Simulation summary

At the r²SCAN+U level, MnVSbO$_6$ (Pbcn) shows a K$_0$ of 151 GPa.
In the lab, ZnO (P63mc) shows a volume of 11.90 Å³/atom (293 K, diffraction). At the DFT-LDA level, zinc-blende ZnO shows a mean atomic volume of 11.2 Å3/atom.
At the DFT (r2SCAN) level, L12 PtPd$_3$ (remark: without LO-TO splitting) shows a highest optical phonon frequency at Γ of 217 1/cm.
According to r²SCAN+rVV10 with HSE06 band edges, the Cu(111)/1L GeSe junction (remark: this method failed a lab check: a barrier's change between two contacts, against spectra) has a Φ$_{Bn}$ of 0.920 eV and a Φ$_{Bp}$ of 0.950 eV.
At the r²SCAN+rVV10 level, C8H4N2 (Pmn21) shows a formation energy relative to the convex hull of 322 meV per atom, a cohesive energy of the solid of 5.58 eV atom⁻¹ and a ρ$_{calc}$ of 1.34 g/cm^3.
According to HSE06+SOC, the Ga0.875Al0.125As–Sn0.0625Ge0.9375 heterointerface, pseudomorphic on Ga0.875Al0.125As(110) (remark: this method failed a lab check: barrier for electrons) has a conduction-band edge of the second layer above that of the first layer of -0.132 eV.
At the DFT (r2SCAN) level, Fe$_3$GaSi$_2$ (P6/mmm) shows a G of 97 GPa and a Young's modulus of elasticity of 240 GPa.
According to DFT (r2SCAN), Sc$_3$Zr$_2$ (C2/m) has a K$_0$ of 67 GPa.
At the PET-OMAD-S (machine-learned potential) level, MgAg$_3$In$_3$ (R$\bar{3}$) (remark: without LO-TO splitting) shows a highest optical phonon frequency at Γ of 248 1/cm.
According to DFT (r2SCAN), La3Au4Si4 (Immm) has a reflectance at a wavelength of 450 nm of 51 %, a reflectance at a wavelength of 550 nm of 51 %, a reflectance at a wavelength of 633 nm of 53 % and a reflectance at a wavelength of 650 nm of 53 %.
According to DFT (r2SCAN), Sc 2p core-level photoemission in AlB2-type ScB$_2$ (reference: scandium, in space group 194) has an E$_B$ referred to the Fermi level of 397.71 eV, a core-level binding energy shift of -0.59 eV, an initial-state BE shift of -1.27 eV and a final-state contribution to the core-level shift of 0.68 eV.
At the r²SCAN+rVV10 level, RbGaBr$_3$ (P2$_1$/c) shows a magnitude of the Ga quadrupole coupling constant of 37.3 MHz and a max. NQR freq. (Ga) of 18.9 MHz.
At the DFT (r2SCAN) level, Sc$_4$RhPd$_5$ (C2/m) shows an average net Bader charge per Sc atom of 1.60 e, an average net Bader charge per Rh atom of -1.17 e and an average net Bader charge per Pd atom of -1.04 e.
According to DFT (r2SCAN), Cl on Se's site next to Cl on Se's site in zinc-blende ZnSe (F-43m) has a lowest energy found at a separation of 5.67 Å relative to the nearest-neighbor pair (charge state +2) of -0.10 eV.
According to r²SCAN+rVV10 with HSE06 band edges, TaB$_2$(0001) [P6/mmm] on a CdCl$_2$(0001) [R$\bar{3}$m] substrate, coincidence cell 2 (remark: this method failed a lab check: a barrier's change between two metals on one substrate) has a Φ$_{Bn}$ of 2.55 eV and a Φ$_{Bp}$ of 2.32 eV.
According to r²SCAN+U, CoFe2F8 (I-42m) has an electric field gradient V$_{zz}$ at Co of 4.57 ×10²¹ V/m², a η of the EFG at Co of 0.00, a magnitude of the Co quadrupole coupling constant of 46.4 MHz, a max. NQR freq. (Co) of 9.95 MHz, an electric field gradient V$_{zz}$ at Fe of -2.22 ×10²¹ V/m² and a η of the EFG at Fe of 0.73.